Simulation summary

* PdCrO2 in R-3m: HSE06 isotropic shear modulus 79.6 GPa, isotropic Young's modulus 210 GPa, isotropic Poisson's ratio 0.319, elastic constant C11 269 GPa, elastic constant C12 103 GPa, elastic constant C13 133 GPa
* B2 LaAg: RPBE isotropic shear modulus 15.1 GPa, isotropic Young's modulus 40.8 GPa, isotropic Poisson's ratio 0.349, elastic constant C11 57.8 GPa, elastic constant C12 38.6 GPa, elastic constant C13 38.6 GPa [experiment: C11 60.3 GPa (270 K, elastic constant measurement), C12 43.2 GPa (270 K, elastic constant measurement)]
* scheelite-type LiLuF$_4$: vdW-DF2 isotropic shear modulus 34.7 GPa, isotropic Young's modulus 91.5 GPa, isotropic Poisson's ratio 0.317, elastic constant C11 126 GPa, elastic constant C12 53.2 GPa, elastic constant C13 60.1 GPa
* scheelite ZrGeO$_4$: SCAN isotropic shear modulus 97.6 GPa, isotropic Young's modulus 257 GPa, isotropic Poisson's ratio 0.314, elastic constant C11 422 GPa, elastic constant C12 180 GPa, elastic constant C13 141 GPa
* eitelite Na$_2$Mg(CO$_3$)$_2$: BLYP isotropic shear modulus 31.7 GPa, isotropic Young's modulus 80.4 GPa, isotropic Poisson's ratio 0.270, elastic constant C11 157 GPa, elastic constant C12 41.5 GPa, elastic constant C13 18.5 GPa
* NaCrSi$_2$O$_6$ in C2/c, No. 15: vdW-DF-cx isotropic shear modulus 72.7 GPa, isotropic Young's modulus 182 GPa, isotropic Poisson's ratio 0.251, elastic constant C11 224 GPa, elastic constant C12 89.8 GPa, elastic constant C13 58.1 GPa
* chalcopyrite CuAlS2 in I-42d: vdW-DF3-opt2 isotropic shear modulus 34.8 GPa, isotropic Young's modulus 91.8 GPa, isotropic Poisson's ratio 0.320, elastic constant C11 113 GPa, elastic constant C12 68.7 GPa, elastic constant C13 71.9 GPa
* CsMnBr3 in P63/mmc: optB88-vdW isotropic shear modulus 8.42 GPa, isotropic Young's modulus 21.9 GPa, isotropic Poisson's ratio 0.300, elastic constant C11 33.3 GPa, elastic constant C12 12.1 GPa, elastic constant C13 7.8 GPa
* B1 PbTe: AM05 isotropic shear modulus 26.4 GPa, isotropic Young's modulus 65.4 GPa, isotropic Poisson's ratio 0.240, elastic constant C11 118 GPa, elastic constant C12 4.0 GPa, elastic constant C13 4.0 GPa [experiment: shear modulus 22 GPa (cubic, polycrystal, 293 K, isotropic average from single-crystal data), Young's modulus 58 GPa, Poisson's ratio 0.26, C11 107.95 GPa (single crystal, 303.2 K), C12 7.7 GPa (altaite, 298 K)]
* BaSO$_4$ in Pnma, No. 62: LAK isotropic shear modulus 19.1 GPa, isotropic Young's modulus 52.0 GPa, isotropic Poisson's ratio 0.362, elastic constant C11 101 GPa, elastic constant C12 58.8 GPa, elastic constant C13 36.1 GPa [experiment: shear modulus 23.8 GPa (barite, isotropic polycrystalline average), Young's modulus 57.8 GPa (barite, polycrystal, natural massive barite), Poisson's ratio 0.33 (barite, isotropic polycrystalline average)]
* CaZn2 in Imma: rev-vdW-DF2 isotropic shear modulus 24.1 GPa, isotropic Young's modulus 61.7 GPa, isotropic Poisson's ratio 0.280, elastic constant C11 105 GPa, elastic constant C12 15.8 GPa, elastic constant C13 35.8 GPa
* 211 MAX phase Nb$_2$AlC: RPBE isotropic shear modulus 112 GPa, isotropic Young's modulus 275 GPa, isotropic Poisson's ratio 0.226, elastic constant C11 303 GPa, elastic constant C12 86.1 GPa, elastic constant C13 111 GPa [experiment: shear modulus 117 GPa, Young's modulus 286 GPa, Poisson's ratio 0.21 (polycrystal, ultrasonic speeds of sound)]
* dimorphite (As$_4$S$_3$) in Pnma, No. 62: vdW-DF2 isotropic shear modulus 3.15 GPa, isotropic Young's modulus 8.43 GPa, isotropic Poisson's ratio 0.340, elastic constant C11 13.4 GPa, elastic constant C12 7.1 GPa, elastic constant C13 7.5 GPa
* FeAl$_2$O$_4$ in Fd-3m, No. 227: r2SCAN+rVV10 isotropic shear modulus 82.8 GPa, isotropic Young's modulus 220 GPa, isotropic Poisson's ratio 0.327, elastic constant C11 279 GPa, elastic constant C12 178 GPa, elastic constant C13 178 GPa [experiment: shear modulus 84 GPa (hercynite spinel), Poisson's ratio 0.324 (spinel, 298 K, Hill average from single-crystal constants, ultrasonic pulse), C11 266 GPa (single crystal, MHz ultrasonics), C12 182.5 GPa (single crystal, MHz ultrasonics)]
* sursassite Mn$_2$Al$_3$Si$_3$O$_{11}$(OH)$_3$: B3LYP isotropic shear modulus 77.2 GPa, isotropic Young's modulus 193 GPa, isotropic Poisson's ratio 0.252, elastic constant C11 206 GPa, elastic constant C12 83.0 GPa, elastic constant C13 79.6 GPa
* Mg$_3$Al$_2$Si$_3$O$_{12}$ garnet: revPBE+D3 isotropic shear modulus 91.4 GPa, isotropic Young's modulus 232 GPa, isotropic Poisson's ratio 0.268, elastic constant C11 288 GPa, elastic constant C12 105 GPa, elastic constant C13 105 GPa [experiment: shear modulus 89 GPa (pyrope, garnet, single crystal, 298 K), Poisson's ratio 0.28 (pyrope garnet), C11 296.2 GPa (garnet, Brillouin scattering), C12 111.1 GPa (pyrope, garnet, single crystal, 298 K)]